Simulation summary

## monoclinic Cs4PuF7 (space group C2/m, No. 12)
r2SCAN+U results
mean atomic volume: 26.8 Å3/atom

## rhombohedral CuZn5 (space group R32, No. 155)
optB88-vdW results
mean atomic volume: 13.5 Å3/atom

## cubic ordered Mg0.25Cd0.75 (space group Pm-3m, No. 221)
SCAN results
mean atomic volume: 20.5 Å3/atom
experimental value: Mg0.25Cd0.75 (P63/mmc): volume = 21.22 Å³/atom (diffraction)

## rhombohedral SrHgS2 (space group R-3m, No. 166)
HSEsol results
mean atomic volume: 33.1 Å3/atom

## rhombohedral Ba7Nb(BO3)6 (space group R-3, No. 148)
DFT-r2SCAN results
mean atomic volume: 14.9 Å3/atom

## monoclinic barium disilicide (space group P21/m, No. 11)
LAK results
mean atomic volume: 32.7 Å3/atom
experimental value: BaSi2 (P-3m1): volume = 25.20 Å³/atom (diffraction)

## tetragonal Ru2Pt (space group I4/mmm, No. 139)
DFT-r2SCAN results
mean atomic volume: 14.1 Å3/atom

## tetragonal Bi2ReO6 (space group I4/mmm, No. 139)
DFT-r2SCAN results
mean atomic volume: 13.1 Å3/atom

## epsilon-triiron nitride
PET-OMat-S (machine-learned potential) results
mean atomic volume: 10.1 Å3/atom
experimental value: volume = 10.58 Å³/atom (diffraction)

## orthorhombic MnAs2 (space group Pnnm, No. 58)
DFT-PBEsol results
mean atomic volume: 15.3 Å3/atom

## orthorhombic CdSnO2 (space group Pmn21, No. 31)
SevenNet-0 (machine-learned potential) results
mean atomic volume: 16.2 Å3/atom

## orthorhombic NiAu2 (space group Cmcm, No. 63)
DFT-r2SCAN results
mean atomic volume: 15.2 Å3/atom

## wurtzite InSb (space group P63mc)
TPSS results
mean atomic volume: 35.9 Å3/atom
experimental value: InSb (F-43m): volume = 33.85 Å³/atom (diffraction)

## HfNb2Pt (space group P42/mmc)
DFT-r2SCAN results
mean atomic volume: 17.9 Å3/atom

## trigonal Ba2PtIn2BiAs2 (space group P3m1, No. 156)
r2SCAN+rVV10 results
mean atomic volume: 30.9 Å3/atom

## rhombohedral Ba4ZrIr2O12 (space group R-3m, No. 166)
DFT-r2SCAN results
mean atomic volume: 14.2 Å3/atom

## monoclinic ScGaTa2O8 (space group Cm, No. 8)
DFT-r2SCAN results
mean atomic volume: 13.1 Å3/atom

## hexagonal Ti6BeBi2 (space group P-62m, No. 189)
DFT-r2SCAN results
mean atomic volume: 18.2 Å3/atom

## monoclinic C7H4Br2O (space group P21/m, No. 11), -1.5% biaxial strain in the (010) plane
rVV10 results
mean atomic volume: 12.3 Å3/atom
experimental value: unstrained C7H4Br2O (P21/m): volume = 12.96 Å³/atom (123 K, diffraction)

## monoclinic Y2PtGe2 (space group C2/m, No. 12)
DFT-r2SCAN results
mean atomic volume: 20.9 Å3/atom

## monoclinic CaMg9Ni3 (space group C2/m, No. 12)
DFT-r2SCAN results
mean atomic volume: 19.2 Å3/atom

## hexagonal InHf2ZrN2 (space group P63/mmc, No. 194)
DFT-r2SCAN results
mean atomic volume: 15.2 Å3/atom

## monoclinic VCrSi4 (space group P2, No. 3)
DFT-r2SCAN results
mean atomic volume: 12.1 Å3/atom

## orthorhombic BaAuBi2 (space group Cmcm, No. 63)
r2SCAN+rVV10 results
mean atomic volume: 32.3 Å3/atom

## tetragonal Ga2SiS (space group I-42d, No. 122), -1% uniaxial strain along [100]
PET-OMat-S (machine-learned potential) results
mean atomic volume: 22.2 Å3/atom

## cubic ordered Ta0.25Nb0.75B (space group Pm-3m, No. 221), +1.6% uniaxial strain along [110]
DFT-HSE06 results
mean atomic volume: 12.1 Å3/atom

## rhombohedral Pt15Sc16WO56 (space group R-3m, No. 166)
DFT-r2SCAN results
mean atomic volume: 10.9 Å3/atom

## monoclinic W3CrO12 (space group Cm, No. 8), +3% biaxial strain in the (001) plane
DFT-r2SCAN results
mean atomic volume: 14.1 Å3/atom

## trigonal TiRuS3 (space group P-31c, No. 163)
r2SCAN+rVV10 results
mean atomic volume: 16.4 Å3/atom

## monoclinic Ba2GeSb2 (space group P21/c, No. 14)
r2SCAN+rVV10 results
mean atomic volume: 36.3 Å3/atom

## C18H22N4O8 (space group P-1)
r2SCAN+rVV10 results
mean atomic volume: 8.7 Å3/atom

## monoclinic Ca2MgB2O6 (space group C2/m, No. 12)
r2SCAN+D3(BJ)-ATM results
mean atomic volume: 10.2 Å3/atom